First-principles data

| compound | space group | case | method | mean atomic volume [Å³ per atom] | observed |
|---|---|---|---|---|---|
| Zn3Mg3S5Se | P1, no. 1 | uniaxially strained by -1.2% along [100] | r²SCAN | 21.5 | - |
| InCd2Ca3 | Cmmm, no. 65 | - | r²SCAN | 27.9 | - |
| inverse perovskite InEr3N | - | - | PBEsol | 20.7 | volume 21.25 Å³/atom (diffraction) |
| Zn4AuCu3 | P4/mmm, no. 123 | - | LDA | 12.5 | - |
| ZnCd3S4 | Pmn2_1, no. 31 | - | HSE06 | 24.0 | - |
| Ta2Fe3Al | P4/mmm | - | PET-OMat-S (machine-learned potential) | 13.5 | - |
| Hg2AsCl2 | C2/m | - | r²SCAN+rVV10 | 25.4 | volume 25.18 Å³/atom (diffraction) |
| Ti2KCs5O7 | P2_1, no. 4 | - | r²SCAN | 23.3 | - |
| Cs3RbPb5PoC4O12F4 | R3m, no. 160 | - | r²SCAN | 19.3 | - |
| PtRhVTi | Pmmm, no. 47 | - | r²SCAN | 14.3 | - |
| CdLiCsTe2 | I-4m2, no. 119 | - | PBEsol | 32.6 | - |
| ZrBaN2 | P4/nmm, no. 129 | - | HSE06 | 18.1 | - |
| Cd2Pt2Mg3 | R-3m, no. 166 | - | PBEsol | 18.7 | - |
| PtS4F | P-1, no. 2 | - | r²SCAN+rVV10 | 21.6 | - |
| Heusler Zn2AgAu | - | - | HSE12 | 15.8 | volume 15.60 Å³/atom (diffraction) |
| Zn3Ca2S4Te | R3m, no. 160 | - | PBEsol | 24.6 | - |
| gamma'-molybdenum monocarbide | P6_3/mmc, no. 194 | at 12 gigapascals | LDA | 9.8 | - |
| Ir3Co | I4/mmm, no. 139 | - | r²SCAN | 13.6 | - |
| Sn3Ge2Si3 | P3m1, no. 156 | at 1 gigapascals | r²SCAN | 25.5 | - |
| Be2ZnO3 | Cmc2_1, no. 36 | - | r²SCAN | 8.2 | - |
| Bi2SiO4(SO4) | I-4 | - | r²SCAN+rVV10 | 11.8 | - |
| spinel Zr2CuS4 | - | - | r²SCAN+rVV10 | 19.9 | - |
| HgCd2MgSe4 | I-42m, no. 121 | +2.4% isotropic strain within the (001) plane | PBEsol | 28.1 | - |
| HgNa2Se2 | C2/m, no. 12 | - | r²SCAN+rVV10 | 26.3 | - |
| LaAg2SnSe4 | P2/m | - | r²SCAN+rVV10 | 24.3 | - |
| IrCo32B31 | Cm, no. 8 | - | r²SCAN | 7.8 | - |
| δ-titanium(II) hydride | - | - | LDA | 6.8 | volume 7.42 Å³/atom (diffraction) |
| ZnMg3Se3Te | Pm, no. 6 | - | HISS | 26.9 | - |
| MnYNaBr6 | P-31c, no. 163 | - | r²SCAN+U+rVV10 | 29.9 | - |
| RhNiMgGe | F-43m, no. 216 | - | r²SCAN | 13.3 | - |
| TiMn2 | P63/mmc | - | r²SCAN | 14.2 | volume 13.27 Å³/atom (diffraction) |
| BiBaKO4 | I4mm, no. 107 | - | r²SCAN | 17.2 | - |